{"compound": "tetragonal TlInSe2", "space_group": "I4/mcm", "method": "r²SCAN", "elastic constant C33 [GPa]": 80.32, "elastic constant C44 [GPa]": 11.70, "polycrystalline Poisson's ratio ν (Hill average)": 0.285, "vL (polycrystal) [km/s]": 2.611, "transverse elastic wave velocity in the polycrystal [km/s]": 1.433, "θD^el [K]": 155.0, "experiment": "C33 = 83.54 GPa (single crystal, ultrasonic pulse-echo overlap), C44 = 11.88 GPa (single crystal, ultrasonic pulse-echo overlap)"}
{"compound": "tetragonal Ti6Si2C", "space_group": "#123", "method": "HISS", "volume per atom [A^3/atom]": 14.4}
{"compound": "tetragonal Co2ZrSi2", "space_group": "#139", "method": "r²SCAN", "ħω_p [eV]": 4.4, "RMS Fermi speed [×10⁶ m/s]": 0.49, "Allen–Dynes logarithmically averaged phonon energy [meV]": 25, "coupling-weighted RMS phonon energy [meV]": 31, "λ⟨(ħω)²⟩ [meV²]": 210, "energy below which phonons contribute 50% of the EPC constant λ [meV]": 21}
{"compound": "monoclinic Fe2AgCl8", "space_group": "#12", "method": "r2SCAN+U+rVV10 shifted to the HSE06 gap", "n∞": 2.17, "high-frequency relative permittivity": 4.71, "RI at 589 nm": 2.07, "double refraction at long wavelengths": 0.435, "589 nm birefringence": 0.353, "lowest photon energy with direct absorption coefficient α_dir ≥ 1 μm⁻¹ [eV]": 1.36}
{"compound": "tetragonal IrNiY2B2N2", "space_group": "#115", "method": "r²SCAN", "yttrium 4d occupation number per atom": 1.6, "centre of gravity of the occupied Y 4d states with respect to the Fermi energy [eV]": -4.15, "nickel 3d occupation number per atom": 8.8, "centre of gravity of the occupied Ni 3d states with respect to the Fermi energy [eV]": -2.64, "iridium 5d occupation number per atom": 7.9, "centre of gravity of the occupied Ir 5d states with respect to the Fermi energy [eV]": -4.14}
{"compound": "trigonal HoDyCF2", "space_group": "#156", "method": "r²SCAN", "remark": "4f levels left out", "E above hull [meV per atom]": 0.0, "density [g/cm³]": 8.69}
{"compound": "monoclinic Sn3AuNi3", "space_group": "#8", "method": "GGA-PBEsol", "volume per atom [A^3/atom]": 16.8}
{"compound": "Nb4AlC3(0001) on a Bi2Te3(0001) substrate", "method": "r2SCAN+rVV10", "shortest film–substrate distance [Å]": 2.78}